DFT results

At the HSE06 with PBEsol spin-orbit and vibrational shifts level, magnesium-doped CuScO₂ with a dopant concentration of 10^19.98 cm⁻³, annealed at 350 °C after growth at 350 °C, an anion share of 0.7, a copper share of 1 and a hydrogen partial pressure of 10^−0.5 bar (remark: hydrogen from H2 or its compound with the anion, whichever gives it the lower chemical potential) shows an acceptor level of 0.256 eV.
As measured, Mg3Au (P-3c1) has a volume of 19.73 Å³/atom (diffraction). At the PBEsol level, Mg₃Au in Pm3̄m, #221 shows a volume of 19 Å³ per atom.
At the r2SCAN level, CuNiMnO₄ in Imma, #74 shows a density of 5.77 g/cm³, a cohesive energy of 4.73 eV/atom and a states at Fermi level of 0.28 per eV per atom.
According to r2SCAN+rVV10, CaLa₃ON₃ in Pmm2, #25 has a density of 6.08 g/cm³, an energy above competing phases of 48 meV/atom and a cohesive energy of 5.98 eV/atom.
According to PBEsol, K₃RhAs in P4/nmm, #129 has a density of 2.37 g/cm³ and a states at Fermi level of 0.59 per eV per atom.
According to PBE, LiFePd₆ in Fm3̄m, #225 has a volume of 15 Å³ per atom.
In the lab, VMoO5 (P4/n) shows an optical gap of 0.9 eV (direct allowed extrapolation, lower of two edges, photoacoustic spectroscopy). According to HSE06+D3, VMoO₅ in P4/n, #85 has a theoretical band gap of 3.2 eV.
According to r2SCAN, of the electrons alone, at long wavelengths, Na2PdAs2 in Cmcm has a refractive index of 3.528 and a birefringence of 0.930.
According to r2SCAN, NaAs in P2₁2₁2₁, #19 has a volume of 24 Å³ per atom.
At the PBE level, Ta₃W₃B₂P₄ in Amm2, #38 (NSP calculation) shows a density of 12.48 g/cm³, a cohesive energy of 6.93 eV/atom and a states at Fermi level of 0.32 per eV per atom.
According to LDA, a 2D sheet of NbSSe has a density of states within about 0.2 eV of the Fermi level of 0.906 states/eV per atom.
Experiment gives HfB2 (C32, P6/mmm) at ambient pressure a = 3.142, c = 3.474 Å (Hf-rich). Experiment gives HfB2 (P6/mmm) at ambient pressure a density of 11.19 g/cm³. According to PBEsol, hexagonal HfB₂ (pressurized to 10 GPa) has a lattice constant a of 3.094 Å, a lattice constant c of 3.398 Å, a density of 11.80 g/cm³, a mean distance to the nearest neighbour of 2.013 Å, a shortest distance from Hf to its first shell of neighbours of 2.465 Å and a longest distance from Hf to its first shell of neighbours of 2.465 Å.